DFT results

With r²SCAN, we obtain for orthorhombic BaAl₂ (space group Imma) an enthalpy of formation of -0.29 eV/atom.

With r2SCAN+rVV10, we obtain for tetragonal KFeP (space group P4/nmm) an enthalpy of formation of -0.43 eV/atom.

With r2SCAN+rVV10, we obtain for monoclinic C₂HN₇O₆ (space group P2₁/c) an enthalpy of formation of 0.03 eV/atom.

Calculations on hexagonal Sc₆RuTe₂ (space group P6̄2m) with r2SCAN+rVV10 yield an enthalpy of formation of -0.80 eV/atom.

With r²SCAN, we obtain for TiNb2Mo6 (space group P-1) an enthalpy of formation of -0.09 eV/atom.

With r2SCAN+U, we obtain for triclinic Na₅Mn₃Sb₂O₁₀ (space group P1) an enthalpy of formation of -1.87 eV/atom.

With r2SCAN+rVV10, we obtain for Y4Sb3Se (space group Cmmm) an enthalpy of formation of -1.58 eV/atom.

Calculations on rhombohedral Zn₂In₂O₅ (space group R3m) with r²SCAN yield an enthalpy of formation of -1.66 eV/atom.

With PET-OMATPES (a learned potential that was trained on r2SCAN), at its own relaxed structure and not DFT's, we obtain for CsCl-type TiRu an enthalpy of formation of -0.85 eV/atom. Experimentally, it has a formation enthalpy of -0.7981 eV/atom (calorimetry).

Calculations on hexagonal AgNbMo₂Te₆ (space group P6₃/mcm) with r2SCAN+rVV10 yield an enthalpy of formation of -0.28 eV/atom.

Calculations on rhombohedral Cu₂Te₂Se (space group R3̄m) with GGA-PBEsol yield an enthalpy of formation of 0.02 eV/atom.

With r²SCAN, we obtain for orthorhombic Ge₂ON₂ (space group Imm2) an enthalpy of formation of -0.63 eV/atom.

Calculations on rhombohedral ordered In₂.₅Al₀.₅Sb₀.₅P₃.₅ (space group R3m) with SG4 (remark: doubtful: it includes the strain energy of another functional's geometry) yield an enthalpy of formation of -0.06 eV/atom.

With r²SCAN, we obtain for TaSiO4 (space group P-1) an enthalpy of formation of -2.90 eV/atom.

Calculations on Ga3BN2P2 (space group Pm) with GGA-PBEsol yield an enthalpy of formation of -0.26 eV/atom.

With r²SCAN, we obtain for rhombohedral Na₃CdF₆ (space group R3̄) an enthalpy of formation of -2.49 eV/atom.